DFT results

According to PBEsol, CrFe<sub>3</sub> (space group R-3m) has a volume of 10.8 Å³ per atom.
According to rVV10, NaNCO (space group Cmcm) has a volume of 14.1 Å³ per atom.
According to PET-OMat-S (machine-learned potential), Ta3N5 (space group Cmcm) (-1.5% uniaxial strain along [001]) has a volume of 12.9 Å³ per atom. Experimentally, unstrained Ta3N5 (Cmcm) has a volume of 12.82 Å³/atom (diffraction).
According to PET-OMat-S (machine-learned potential), Ta<sub>3</sub>W<sub>2</sub>Nb<sub>3</sub> (space group Imm2) (at 12 GPa) has a volume of 16.7 Å³ per atom.
At the r²SCAN level, V<sub>3</sub>BO (space group Cmcm) shows a volume of 10.2 Å³ per atom.
According to revPBE+D3, Mn5Si3-type Y<sub>5</sub>Si<sub>3</sub> has a volume of 23.6 Å³ per atom.
At the r2SCAN+D3(BJ) level, Mg<sub>2</sub>Al<sub>2</sub>S<sub>2</sub>Se<sub>3</sub> (space group P-3m1) (-3% uniaxial strain along [1-100]) shows a volume of 21.5 Å³ per atom.
At the r²SCAN level, Y<sub>2</sub>PdCu<sub>4</sub>Ga<sub>3</sub> (space group P-4m2) shows a volume of 16.9 Å³ per atom.
According to r2SCAN+D3(BJ), HfTiS<sub>2</sub>Se<sub>2</sub> (space group P1) has a volume of 22.2 Å³ per atom.
At the r²SCAN level, ScFe4Sn6 (space group I-42m) shows a volume of 20.0 Å³ per atom.
At the r2SCAN+rVV10 level, Mg<sub>3</sub>Sb<sub>2</sub> (space group Fdd2) shows a volume of 28.6 Å³ per atom. Experimentally, Mg3Sb2 (P-3m1) has a volume of 26.18 Å³/atom (diffraction).
At the r2SCAN+rVV10 level, InNb<sub>4</sub>Te<sub>8</sub> (space group Imm2) shows a volume of 27.9 Å³ per atom.
According to TM, B2AsSb (space group R3m) (+1.6% biaxial strain in the (0001) plane) has a volume of 16.0 Å³ per atom.
According to HSE06, Mg3Hg2Se5 (space group I-4m2) has a volume of 27.6 Å³ per atom.
At the rev-vdW-DF2 level, WPtS<sub>4</sub> (space group P2/m) shows a volume of 18.9 Å³ per atom.
According to r2SCAN+U, orthorhombic YNiO<sub>3</sub> has a volume of 10.6 Å³ per atom.